{"compound": "tetragonal AuAl5Te8", "space_group": "P-42m", "system": "temperature: 600 K", "method": "r²SCAN+rVV10", "phonon thermal conductivity [W/(m K)]": 0.62, "lattice thermal conductivity κ_l in the absence of isotopic disorder [W/(m K)]": 0.62, "polycrystalline lattice thermal conductivity (100 nm grain size) [W/(m K)]": 0.56, "lattice component of thermal diffusivity [mm²/s]": 0.47, "constant-volume heat capacity [MJ/(m³ K)]": 1.32, "heat-capacity-weighted anharmonic linewidth-to-frequency ratio in percent": 7.0}
{"compound": "Sr2InGaS5", "space_group": "Cmc21", "system": "at 300 K", "method": "DFT-r2SCAN", "phonon thermal conductivity [W/(m K)]": 1.3, "lattice thermal conductivity κ_l in the absence of isotopic disorder [W/(m K)]": 1.3, "polycrystalline lattice thermal conductivity (100 nm grain size) [W/(m K)]": 1.1, "lattice component of thermal diffusivity [mm²/s]": 0.80, "constant-volume heat capacity [MJ/(m³ K)]": 1.64, "heat-capacity-weighted anharmonic linewidth-to-frequency ratio in percent": 3.5}
{"compound": "monoclinic AuO", "space_group": "C2/c", "system": "temperature: 600 K", "method": "DFT-r2SCAN", "phonon thermal conductivity [W/(m K)]": 6.8, "lattice thermal conductivity κ_l in the absence of isotopic disorder [W/(m K)]": 6.8, "polycrystalline lattice thermal conductivity (100 nm grain size) [W/(m K)]": 5.3, "lattice component of thermal diffusivity [mm²/s]": 2.8, "constant-volume heat capacity [MJ/(m³ K)]": 2.43, "heat-capacity-weighted anharmonic linewidth-to-frequency ratio in percent": 1.8}
{"compound": "triclinic ZnInGaSe3S", "space_group": "P1", "system": "temperature: 300 K", "method": "r²SCAN+rVV10", "phonon thermal conductivity [W/(m K)]": 6.8, "lattice thermal conductivity κ_l in the absence of isotopic disorder [W/(m K)]": 6.9, "polycrystalline lattice thermal conductivity (100 nm grain size) [W/(m K)]": 3.4, "lattice component of thermal diffusivity [mm²/s]": 4.3, "constant-volume heat capacity [MJ/(m³ K)]": 1.57, "heat-capacity-weighted anharmonic linewidth-to-frequency ratio in percent": 1.1}
{"compound": "rhombohedral LuZnPO", "space_group": "R-3m", "system": "temperature: 300 K", "method": "DFT-r2SCAN", "lattice thermal conductivity along the a axis [W/(m K)]": 7.4, "lattice thermal conductivity along the b axis [W/(m K)]": 7.4, "c-axis phonon thermal conductivity k_ph [W/(m K)]": 4.2}
{"compound": "monoclinic Cs4RuO4", "space_group": "C2/m", "system": "temperature: 300 K", "method": "r²SCAN+rVV10", "phonon thermal conductivity [W/(m K)]": 0.92, "lattice thermal conductivity κ_l in the absence of isotopic disorder [W/(m K)]": 0.92, "polycrystalline lattice thermal conductivity (100 nm grain size) [W/(m K)]": 0.80, "lattice component of thermal diffusivity [mm²/s]": 0.59, "constant-volume heat capacity [MJ/(m³ K)]": 1.55, "heat-capacity-weighted anharmonic linewidth-to-frequency ratio in percent": 5.9}
{"compound": "hexagonal Ca3As2P", "space_group": "P-62m", "system": "temperature: 300 K", "method": "r²SCAN+rVV10", "phonon thermal conductivity [W/(m K)]": 4.8, "lattice thermal conductivity κ_l in the absence of isotopic disorder [W/(m K)]": 4.8, "polycrystalline lattice thermal conductivity (100 nm grain size) [W/(m K)]": 3.0, "lattice component of thermal diffusivity [mm²/s]": 3.1, "constant-volume heat capacity [MJ/(m³ K)]": 1.53, "heat-capacity-weighted anharmonic linewidth-to-frequency ratio in percent": 1.2}
{"compound": "hexagonal W3MoSe8", "space_group": "P-6m2", "system": "temperature: 600 K", "method": "r²SCAN+rVV10", "lattice thermal conductivity along the a axis [W/(m K)]": 27, "lattice thermal conductivity along the b axis [W/(m K)]": 27, "c-axis phonon thermal conductivity k_ph [W/(m K)]": 0.64}
{"compound": "rhombohedral MgZr(BO3)2", "space_group": "R-3", "system": "temperature: 600 K", "method": "DFT-r2SCAN", "lattice thermal conductivity along the a axis [W/(m K)]": 5.0, "lattice thermal conductivity along the b axis [W/(m K)]": 5.0, "c-axis phonon thermal conductivity k_ph [W/(m K)]": 3.9}
{"compound": "triclinic In2O(PO4)", "space_group": "P-1", "system": "temperature: 600 K", "method": "DFT-r2SCAN", "lattice thermal conductivity along the a axis [W/(m K)]": 2.1, "lattice thermal conductivity along the b axis [W/(m K)]": 2.4, "c-axis phonon thermal conductivity k_ph [W/(m K)]": 1.7}
{"compound": "orthorhombic WGe2 (tungsten digermanide)", "space_group": "Pnma", "system": "temperature: 600 K", "method": "DFT-r2SCAN", "remark": "metallic, and in good metals electrons carry most of the heat; by r2SCAN, their part is 20 W/(m K) at 300 K; the lattice part leaves out scattering by electrons, so may be too high", "phonon thermal conductivity [W/(m K)]": 8.4, "lattice thermal conductivity κ_l in the absence of isotopic disorder [W/(m K)]": 8.8, "polycrystalline lattice thermal conductivity (100 nm grain size) [W/(m K)]": 6.2, "lattice component of thermal diffusivity [mm²/s]": 3.2, "constant-volume heat capacity [MJ/(m³ K)]": 2.59, "heat-capacity-weighted anharmonic linewidth-to-frequency ratio in percent": 0.65}
{"compound": "Ca4SiP4", "space_group": "P42/nmc", "system": "at 600 K", "method": "DFT-r2SCAN", "phonon thermal conductivity [W/(m K)]": 2.4, "lattice thermal conductivity κ_l in the absence of isotopic disorder [W/(m K)]": 2.4, "polycrystalline lattice thermal conductivity (100 nm grain size) [W/(m K)]": 1.9, "lattice component of thermal diffusivity [mm²/s]": 1.4, "constant-volume heat capacity [MJ/(m³ K)]": 1.74, "heat-capacity-weighted anharmonic linewidth-to-frequency ratio in percent": 3.3}
{"compound": "monoclinic CoB2O4 (cobalt metaborate)", "space_group": "C2/c", "system": "temperature: 600 K", "method": "r²SCAN+U", "phonon thermal conductivity [W/(m K)]": 7.8, "lattice thermal conductivity κ_l in the absence of isotopic disorder [W/(m K)]": 7.9, "polycrystalline lattice thermal conductivity (100 nm grain size) [W/(m K)]": 6.4, "lattice component of thermal diffusivity [mm²/s]": 1.8, "constant-volume heat capacity [MJ/(m³ K)]": 4.32, "heat-capacity-weighted anharmonic linewidth-to-frequency ratio in percent": 2.2}
{"compound": "3R-WSe2", "space_group": "R3m", "system": "at 300 K", "method": "r²SCAN+rVV10", "lattice thermal conductivity along the a axis [W/(m K)]": 56, "lattice thermal conductivity along the b axis [W/(m K)]": 56, "c-axis phonon thermal conductivity k_ph [W/(m K)]": 2.0, "observed": "WSe2 (P63/mmc): thermal conductivity = 40 W/(m K) (in the basal plane, 295 K, time-domain thermoreflectance); WSe2 (phase not stated): thermal conductivity = 0.05 W/(m K) (along c, record low value, not typical of bulk crystal)"}
{"compound": "triclinic Rh(SO4)F", "space_group": "P-1", "system": "temperature: 300 K", "method": "DFT-r2SCAN", "phonon thermal conductivity [W/(m K)]": 7.1, "lattice thermal conductivity κ_l in the absence of isotopic disorder [W/(m K)]": 7.1, "polycrystalline lattice thermal conductivity (100 nm grain size) [W/(m K)]": 4.5, "lattice component of thermal diffusivity [mm²/s]": 3.1, "constant-volume heat capacity [MJ/(m³ K)]": 2.32, "heat-capacity-weighted anharmonic linewidth-to-frequency ratio in percent": 2.1}
{"compound": "K5Hf2F13", "space_group": "C2/m", "system": "at 300 K", "method": "DFT-r2SCAN", "phonon thermal conductivity [W/(m K)]": 0.96, "lattice thermal conductivity κ_l in the absence of isotopic disorder [W/(m K)]": 0.96, "polycrystalline lattice thermal conductivity (100 nm grain size) [W/(m K)]": 0.86, "lattice component of thermal diffusivity [mm²/s]": 0.45, "constant-volume heat capacity [MJ/(m³ K)]": 2.16, "heat-capacity-weighted anharmonic linewidth-to-frequency ratio in percent": 6.9}